DFT results

monoclinic CrO4Ta (P21/c)
functional: r²SCAN+U shifted to the HSE06 gap
index of refraction at 589 nm for light polarized 25° from the c-axis: 2.23
b-axis refractive index at 589 nm: 2.24
index of refraction at 589 nm along a principal axis tilted 50° from a: 2.38

hexagonal TeZn (P6422), -2.4% [1-100] uniaxial strain
functional: DFT-r2SCAN
theoretical bandgap energy: 1.08 eV
expt.: unstrained TeZn (cubic, F-43m): band gap 2.26 eV (300 K)

rhombohedral HI2Pu (R3m)
functional: DFT-HSE06
theoretical E_g^dir: 2.97 eV

Ba2ZrS4(001)/AlInAs2(112) [zincblende (110)] interface
functional: r²SCAN+rVV10 with HSE06 band edges
VBO (Ba2ZrS4 relative to AlInAs2): -1.04 eV
CBO (Ba2ZrS4 relative to AlInAs2): -1.07 eV

Sr3Y2O6 (I4/mmm)
functional: DFT-r2SCAN
main component V_zz of the EFG tensor at Y: 16.1 ×10²¹ V/m²
Y-site field-gradient asymmetry parameter: 0.00

hexagonal CuLaPd4 (P-6m2)
functional: DFT-r2SCAN
elastic stiffness constant C11: 198 GPa
elastic stiffness constant C12: 111 GPa
elastic stiffness constant C13: 88.5 GPa
elastic stiffness constant C33: 246 GPa
elastic stiffness constant C44: 35.9 GPa

Ta2Ni on O-terminated diamond(111)
functional: r²SCAN with HSE06 band edges
remark: this method failed its lab check
E_c − E_F at the interface: 3.28 eV
E_F − E_v at the interface: 2.01 eV

ε-H2Hf, holes
functional: r²SCAN + SOC
remark: The undoped crystal's own electrons and holes change the coefficient by 10 μV/K or more up to 10²¹ per cm³ at 300 K, up to 10²¹ at 600 K and up to 10²¹ at 900 K, and the second set's often at heavier doping and lower temperature too. Those values, of which some even have their sign reversed, hang on the overlap, and on giving electrons and holes the same relaxation time. r2SCAN can close a real gap. HSE06 gives these bands no gap
600 K Seebeck coefficient when doped to 1e+18 carriers per cubic centimeter: -10 μV/K
600 K Seebeck coefficient when doped to 1e+19 carriers per cubic centimeter: -10 μV/K
600 K Seebeck coefficient when doped to 1e+20 carriers per cubic centimeter: -10 μV/K
600 K Seebeck coefficient when doped to 1e+21 carriers per cubic centimeter: -8 μV/K

AgZrNO (P4/mmm), at 5 GPa
functional: PET-OMAD-S (machine-learned potential)
cell volume per atom: 11.7 Å³/atom

monoclinic C3Nb2Ti (C2/m)
functional: DFT-r2SCAN
Ti–C nearest-neighbor distance: 2.19 angstrom
Nb–C nearest-neighbor distance: 2.20 angstrom

tetragonal AgCu5Si (P4/mmm)
functional: DFT-r2SCAN
formation energy per atom: 0.09 eV per atom

orthorhombic AlSr6Zn (Pmmm)
functional: vdW-DF-cx
remark: doubtful: it includes the strain energy of another functional's geometry
total energy with respect to the I4/mmm-ordered phase: 5.571 meV atom⁻¹

monoclinic Bi4SnSr (C2/m)
functional: r²SCAN+rVV10
(ρλ)_max (worst transport axis): 43.0 ×10⁻¹⁶ Ω m²

orthorhombic AuPt2Zn4 (Cmmm), (110) face, terminated by half a plane of Zn, with Zn and Pt beneath
functional: DFT-r2SCAN
scalar surface stress ½ Tr f (positive if tensile): 1.8 N/m

CmPS3 (P-1)
functional: HSE06+D3
largest atomic magnetic moment: 6.69 μ_B
J_s: 0.00 T
energy advantage of parallel spin alignment over the best alternative arrangement: -6 meV per magnetic atom

hexagonal BiC2SZr4 (P-6m2)
functional: DFT-r2SCAN
average Bader charge of Zr: 1.70 e
average Bader charge of C: -2.23 e
average Bader charge of Bi: -0.95 e
average Bader charge of S: -1.42 e

In2GeS4 (C2/m)
functional: r²SCAN + SOC
remark: The undoped crystal's own electrons and holes change the coefficient by 10 μV/K or more up to 10¹⁹ per cm³ at 900 K, and the second set's often at heavier doping and lower temperature too. Those values hang on the gap, and on giving electrons and holes the same relaxation time. r2SCAN usually makes a gap too narrow. HSE06 gives these bands a gap of 1.15 eV
electrical conductivity per relaxation time σ/τ of the undoped material at 600 K: 0.0059 ×10¹⁸ per Ω m s
electrical conductivity per relaxation time σ/τ of the undoped material at 900 K: 0.13 ×10¹⁸ per Ω m s

monoclinic CoIrRbS3 (P21/m)
functional: r²SCAN shifted to the HSE06 gap
refractive index in the long-wavelength limit: 2.66
high-frequency dielectric constant: 7.05
index of refraction at 589 nm: 3.10
double refraction at long wavelengths: 0.610
refractive-index anisotropy at 589 nm: 1.212
optical absorption edge at 1 μm⁻¹ (direct transitions only): 2.16 eV

tetragonal ordered Mg0.5Zn0.5Se (I-42d), V_Mg
functional: r²SCAN+rVV10 with HSE06 band edges
remark: further charges may be stable
zero-phonon line (ZPL) for electron capture at q = -1: 1.49 eV
relaxation energy E_rel (electron capture, initial charge -1): 0.48 eV
average phonon energy ⟨ħω⟩ for electron trapping at a defect of charge -1: 22 meV
HR factor S, lower limit (e⁻ capture, charge state -1): 21.9
classical barrier for nonradiative electron capture in the -1 charge state: 0.54 eV
emission maximum assuming radiative electron capture by a center of charge -1: 1.01 eV

monoclinic NiPt3 (C2/m)
functional: DFT-r2SCAN
absolute local spin moment on Ni including SOC: 1.11 μ_B
absolute local spin moment on Pt including SOC: 0.23 μ_B
total spin magnetization with SOC: 1.70 μB per formula unit

monoclinic ScSe3Y (C2/m), Br_Se, Wyckoff position 4i (0.25, 0, 0.74), at the chemical potential limit that most favours the defect
functional: r²SCAN+rVV10 with HSE06 band edges
formation energy with the Fermi level at midgap: -0.35 eV

Nb3Al2C(100)/In2O3(100) junction
functional: r²SCAN+rVV10
shortest nearest-neighbour distance across the interface: 1.79 angstrom

monoclinic Ba5PSb2 (C2/c)
functional: r²SCAN+rVV10
P 3p orbital occupancy per atom: 5.0
P 3p-band center vs. E_F (occupied states): -1.73 eV

hcp Sc
functional: DFT-r2SCAN
zero-point volume expansion: 0.39 % of volume
equilibrium volume at room temperature: 25.20 Å³/atom
crystal density (300 K): 2.96 g cm⁻³
static bulk modulus B_0: 57 GPa
bulk modulus at 0 K: 56 GPa
bulk modulus at room temperature: 55 GPa
expt.: volume 24.81 Å³/atom (diffraction), density 2.99 g/cm³ (hexagonal, 298 K), bulk modulus 56.6 GPa (α, close-packed hexagonal, 300 K)

monoclinic BaCdO12P4 (P21/c)
functional: DFT-r2SCAN
energy above the convex hull: 0.0 meV atom⁻¹
cohesive energy of the solid: 5.28 eV per atom
D_calc: 3.73 g cm⁻³

cristobalite-type GeO2 (P41212), ε = +2.25% along [100], all other strain components zero
functional: DFT-r2SCAN
minimum optical phonon frequency ω_min at the Γ point (imaginary modes negative): 69.40 cm^-1
average electronic part of the relative permittivity: 2.740
long-wavelength index of refraction (isotropic average): 1.655
expt.: unstrained GeO2 (P42/mnm): electronic permittivity 4.1 (in the basal plane); unstrained GeO2 (quartz, P3121): refractive index 1.735

orthorhombic Au4BaSn (Cmcm)
functional: DFT-r2SCAN
optical dielectric constant (real part, 633 nm): -8.3
imaginary part of the dielectric function at 633 nm: 17

monoclinic Cu3O2Tl (P2)
functional: MACE-MPA-0+D3(BJ) (machine-learned potential)
remark: without LO-TO splitting
maximum zone-center phonon frequency (no LO-TO splitting): 651 cm^-1

monoclinic As2MgS4 (C2/m)
functional: DFT-HSE06
theoretical E_g^dir: 1.08 eV
theoretical band gap including spin-orbit coupling: 1.07 eV

K4CdAs2 (R-3m)
functional: Boltzmann equation in r²SCAN+rVV10
wave-like tunneling fraction of the lattice thermal conductivity at room temperature from the Boltzmann transport equation with r2SCAN: 9.04 %
max-to-min anisotropy ratio of the phonon thermal conductivity at room temperature from r²SCAN BTE calculations: 1.17
minimum over directions of the lattice thermal conductivity κ_l at room temperature from r2SCAN Boltzmann transport: 1.12 W/m·K
mean relative spectral width of the phonon modes at room temperature from Boltzmann transport theory at the r²SCAN level: 3.62 %
direction-averaged lattice thermal conductivity κ_L at room temperature from dispersion-corrected r2SCAN: 1.24 W/m·K

rhombohedral ordered Ba0.5Sr0.5Se0.5S0.5 (R3m), (10-11) face, terminated by half a plane of Ba, with S beneath and, on the other side, terminated by half a plane of Ba, with Se beneath
functional: r²SCAN+rVV10
average surface formation energy: 0.81 J/m²
energy of occupied surface states above the valence band maximum: 0.15 eV
isotropic part of the mean tensile surface stress: 0.2 N/m

zircon-type O4ScV (I41/amd), 8 GPa
functional: HISS
minimum optical phonon frequency ω_min at the Γ point (imaginary modes negative): 80.96 cm^-1